DFT results

We ran GGA-PBE on BaCaCl4 [C2/c] (compare: mixture) and found that its volume per atom (PBE) is 31.15 A^3/atom and its formation energy (DFT-PBE) is -2.528 eV per atom.

When IrNiZn2 [Fm-3m] (compare: structure) is calculated with GGA-PBE, the volume per atom (PBE) is 13.13 A^3/atom and the formation energy (DFT-PBE) is -0.203 eV per atom.

We ran GGA-PBE on ZrOS [R-3m] (compare: structure) and found that its volume per atom (PBE) is 18.92 A^3/atom and its formation energy (DFT-PBE) is -2.452 eV per atom. When ZrOS (P213) is measured, the volume is 15.40 Å³/atom (diffraction).

When Be12Pd [I4/mmm] (compare: mixture) is calculated with GGA-PBE, the volume per atom (PBE) is 8.51 A^3/atom and the formation energy (DFT-PBE) is -0.064 eV per atom.